First-principles data

With DFT (r2SCAN), we obtain for Y4Zn [C2/m] an interstitial electron count per f.u. of 0.19. With DFT (r2SCAN), we obtain for TaNb5W2 [I4/mmm] a resistivity–mean free path product along the worst axis of 7.00 ×10⁻¹⁶ Ω m². With r2SCAN+D3(BJ), we obtain for VW3Se7Te [P3m1] a ΔH_f of -0.60 eV atom⁻¹. Calculations on SrGa4S7 [Pmn2_1] with DFT (r2SCAN) yield an electron occupation of the 4s subshell per gallium atom of 0.9, an occupied Ga 4s band center relative to the valence band maximum of -7.25 eV, an electron occupation of the 4p subshell per gallium atom of 1.7, an electron occupation of the 3p subshell per sulfur atom of 4.7 and an occupied S 3p band center relative to the valence band maximum of -2.00 eV. With DFT (r2SCAN), we obtain for Y11Mg9Pd4 [Cmmm] a mean Y Bader volume of 21.2 Å^3, a mean Mg Bader volume of 24.7 Å^3 and a mean Pd Bader volume of 38.0 Å^3. Calculations on Cu substituting for Zn in ZnO [F-43m] with r2SCAN, against HSE06's band edges yield a donor ionization energy of 1.46 eV and a depth of the defect's deepest level from the nearer band edge of 0.94 eV. With DFT (r2SCAN), we obtain for Ba2Cu2CmNbO8 [P4/mmm] a VB1–VB2 splitting in the spin channel of the VBM of 0.12 eV. With DFT (r2SCAN), we obtain for BaSi [Cmcm] a volume per atom of 31.6 Å³ per atom. Experimentally, it has a volume of 30.97 Å³/atom (diffraction). With hybrid DFT (HSE06), we obtain for Ba(OH)I [Pnma] an optical dielectric constant of 3.35, an index of refraction of 1.83, a Δn of 0.050, a below-gap reflectance of 0.086 and an α_el of 10.3 Å³ per formula unit. With r2SCAN+rVV10 with HSE06 band edges, we obtain for Br substituting for S in CsCuS4 [P2_12_12_1] (4a (0.18, 0.9, 0.1), allowed μ_i giving the lowest defect ΔH_f) a formation energy ΔE_f with the Fermi level at the center of the bandgap of 1.14 eV. With DFT (r2SCAN), we obtain for NiMnS3 [R-3] a magnetic moment at the Ni site of -1.26 Bohr magnetons, a magnetic moment at the Mn site of 2.70 Bohr magnetons and a magnetic moment at the S site of -0.16 Bohr magnetons. Calculations on LiSrPuCl6 [P-31c] with r2SCAN+U yield an energy above hull (E_hull) of 36 meV/atom and a volumetric mass density of 3.61 g/cm^3. With r2SCAN+U, we obtain for Li2MnGeO4 [Pmn2_1] a T_N of 7.0 K, a T_ord (mean field) of 13 K, a Weiss temperature of -19 K, a bandwidth of the spin-wave dispersion of 1.6 meV and a maximum magnon velocity v_max of 0.96 km s⁻¹. Calculations on MgRh3Ga2 [P-3m1] with DFT (r2SCAN) yield an average QTAIM charge of Mg of 1.61 e, an average QTAIM charge of Rh of -0.89 e and an average QTAIM charge of Ga of 0.53 e. With DFT (r2SCAN), we obtain for monoclinic NdPO4 a shear modulus of a randomly oriented polycrystal of 62.5 GPa, a polycrystalline Young's modulus E of 161 GPa, a Poisson coefficient ν in the isotropic approximation of 0.287, a C11 of 273 GPa, a C12 of 73.3 GPa and a C13 of 75.4 GPa. Experimentally, NdPO4 (P21/c) has a shear modulus of 61 GPa (polycrystal) and a Young's modulus of 164 GPa (polycrystal). Calculations on K2CePd3S6 [Fmmm] with hybrid DFT (HSE06) yield a computed band gap E_g of 1.72 eV. Calculations on La3Co2Zn4 [C2/m] with DFT (r2SCAN) yield a resistivity–mean free path product along the worst axis of 36.3 ×10⁻¹⁶ Ω m². With DFT (r2SCAN), we obtain for a Fe2AlSi(100) slab [Pm-3m] (top layer Al3Si, then 4 Fe) a vacuum work function of 3.34 eV. With r2SCAN+rVV10, we obtain for AuIr2Te4 [Fd-3m] (remark: metallic, and in good metals electrons carry most of the heat) a bulk modulus divided by modulus of rigidity of 3.63, a longitudinal sound velocity of 3.62 km s⁻¹, a shear wave velocity of 1.63 km s⁻¹, an average speed of sound of 1.83 km s⁻¹, a Debye temperature T_D of 187 K and a glass limit of κ_lat of 0.45 W/mK. Calculations on ordered ZrPtSn0.5Ge0.5 [Pm] with r2SCAN + SOC yield a valence-band spin splitting of 0.00 meV, a linear-in-k valence-band spin-splitting parameter of 0.05 eV Å, a conduction-band spin splitting of 16 meV and a CB spin-splitting coefficient α of 0.28 eV Å. Calculations on MgLa2ZrO6 [R-3] with DFT (PBEsol) yield a lowest optical phonon frequency at Γ (imaginary shown as negative) of -56.46 cm⁻¹, an average high-frequency dielectric constant of 4.854, a direction-averaged n(0) of 2.203 and a birefringence n_∥ − n_⊥ relative to the optic axis of -0.120. With DFT (r2SCAN), we obtain for Li6NI3 [I4/m] an ab-plane hole mass of 4.7 mₑ and a c-axis hole mass m_h,c of 5.7 mₑ. With DFT (r2SCAN), we obtain for CoPt12Sn3 [P4/mmm] a magnitude of the Co spin magnetic moment with spin-orbit coupling of 2.42 Bohr magnetons. Calculations on ScPd2Ag [P4/mmm] with DFT (r2SCAN) yield an electron occupation of the 3d subshell per scandium atom of 1.7, a Sc 3d-band center vs. E_F (occupied states) of -3.56 eV, an electron occupation of the 4d subshell per palladium atom of 9.4, a Pd 4d-band center vs. E_F (occupied states) of -3.86 eV, an electron occupation of the 4d subshell per silver atom of 9.7 and an Ag 4d-band center vs. E_F (occupied states) of -5.90 eV. With BLYP, we obtain for CaHgF4 [P4/mmm] a G_H of 28.79 GPa, an E_VRH of 78.44 GPa, a C11 of 130.1 GPa, a C12 of 83.33 GPa and a C13 of 66.22 GPa. With BEEF-vdW, we obtain for the (100) surface of BaPtGe3 [I4mm] (9.1 Å film) (remark: doubtful) a density of states within about 0.2 eV of the Fermi energy of 0.401 states/eV per atom. With r2SCAN + SOC, we obtain for ZnTe [Cmcm] (remark: The undoped crystal's own electrons and holes change the coefficient by 10 μV/K or more up to 10²¹ per cm³ at 300 K, up to 10²¹ at 600 K and up to 10²¹ at 900 K, and the second set's often at heavier doping and lower temperature too. Those values hang on the overlap, and on giving electrons and holes the same relaxation time. r2SCAN can close a real gap) an undoped Seebeck coefficient at 300 K of 9 uV/K, an undoped Seebeck coefficient at 600 K of 16 uV/K and an undoped Seebeck coefficient at 900 K of 20 uV/K. Calculations on BaSrCa2In4 [R-3m] with DFT (r2SCAN) yield a ⟨ε_2^inter⟩ (800–2500 nm) of 22. With DFT (r2SCAN), we obtain for Mg2ZnO3 [P-3m1] a κ_L along a at 300 K (BTE, r2SCAN) of 14.30 W/mK, a lattice thermal conductivity along the b axis at 300 K (BTE, r2SCAN) of 14.30 W/mK, a lattice thermal conductivity κ_L in the c direction at 300 K from the phonon BTE with the r2SCAN functional of 8.92 W/mK, a phonon mean free path at 50% cumulative lattice thermal conductivity at 300 K (BTE, r2SCAN) of 12.8 nm, an isotopically pure average lattice thermal conductivity at 300 K (r2SCAN, BTE) of 12.98 W/mK and a four-phonon contribution to the total scattering rate of heat-carrying phonons at 300 K (BTE, r2SCAN) of 9.3 %. Calculations on CF5NS2 [P-1] (at 2 GPa) with HSE06+D3(BJ) yield a lowest optical phonon frequency at Γ (imaginary shown as negative) of 44.79 cm⁻¹. With DFT (LDA), we obtain for MgIr2CoC [P4/mmm] a density of states within about 0.2 eV of the Fermi energy of 0.642 states/eV per atom and a highest spin moment of any atom of 0.001 Bohr magnetons. Calculations on Ca2AgF6 [P42/mnm] with DFT (r2SCAN) yield an electron occupation of the 4d subshell per silver atom of 9.3, an occupied Ag 4d band center relative to the valence band maximum of -2.39 eV, an electron occupation of the 2p subshell per fluorine atom of 5.8 and an occupied F 2p band center relative to the valence band maximum of -2.78 eV.